| crystal | space group | functional | V/N [Å³ per atom] | measured |
|---|---|---|---|---|
| BiCs2O6Ta | Fm-3m, no. 225 | r²SCAN | 14.9 | - |
| IOY | C2/m, no. 12 | r2SCAN+D4 | 26.2 | - |
| Ga2PAs | P3m1 | r2SCAN+D4 | 21.2 | - |
| AlB3N4 | P-43m, no. 215 | MACE-MPA-0 (machine-learned potential) | 7.1 | - |
| Ca2O6SbY | P21/c, no. 14 | PBE | 13.4 | - |
| AcBrO | P4/nmm, no. 129 | r²SCAN | 23.5 | volume 22.62 Å³/atom (diffraction) |
| AsInNY | P3m1, no. 156 | PBEsol | 22.3 | - |
| O3PbZr | R3c, no. 161 | r²SCAN | 14.6 | O3PbZr (Pbam): volume 14.25 Å³/atom (300 K, diffraction) |
| RbAg3SeBr2 | Cmme | r²SCAN | 29.0 | - |
| BiHO6Se2 | Cmc21, no. 36 | r2SCAN+D4 | 16.7 | - |
| IrO2 | P42/mnm, no. 136 | SevenNet-l3i5 (machine-learned potential) | 11.0 | volume 10.68 Å³/atom (diffraction) |
| ClO7Rb2 | P21/m, no. 11 | r²SCAN | 18.4 | - |